Computed values

LDA+SOC gives Fr6Te2SeS [P3] (remark: doubtful: it includes the strain energy of another functional's geometry) a ΔEf of -0.95 eV/atom.

DFT-r2SCAN predicts that Fe4CoRh3 intermetallic [P4/mmm] has a Fe 3d partial density of states at the Fermi level per eV per Fe atom of 1.10, a Co 3d partial density of states at the Fermi level per eV per Co atom of 0.20 and a Rh 4d partial density of states at the Fermi level per eV per Rh atom of 0.31.

r²SCAN+rVV10 with HSE06 band edges gives PbI2 on GeSe (remark: this method failed a lab check: barrier for holes) a band offset VBM(GeSe) − VBM(PbI2) of 1.81 eV.

DFT-r2SCAN predicts that the vanadium molybdenum oxide VMoO5 [P4/n] has a maximum on-site magnetic moment of 0.61 μB, a μ0M of 0.00 T and an energetic preference for ferromagnetism over the lowest-lying alternative ordering of -28 meV per magnetic atom. In experiments on it, the ordered moment is 0.41 μB (for V, 2 K, neutron powder diffraction).

r²SCAN with HSE06 band edges predicts that boron on the dysprosium site in bixbyite Dy₂O₃ (under growth conditions most conducive to the defect, on the 8a site at (0, 0, 0)) has a formation energy (charge -2, Fermi level at VBM) of 13.77 eV.

DFT-r2SCAN predicts that a (001)-oriented surface of Sc4BaSi5O17 [P2_1/m] (2 O termination above Ba (out of BaO2), 2 O, 2 Si, Sc2O2, 2 O, 2 O (out of BaO2) and Si) has a calculated surface electronic gap of 4.07 eV.

DFT-r2SCAN predicts that La3Ni3Al intermetallic [Cmcm] has a reflectivity (450 nm) of 58 %, a reflectivity (550 nm) of 58 %, a reflectivity (633 nm) of 60 % and a reflectivity (650 nm) of 60 %.

r²SCAN+rVV10 gives tetragonal AgGaS2(101) covered by tetragonal CuAlSe2(101) a work of separation W_sep of 1.28 J/m², a shortest interatomic distance across the interface of 2.26 angstrom and an interface dipole of -0.189 eV.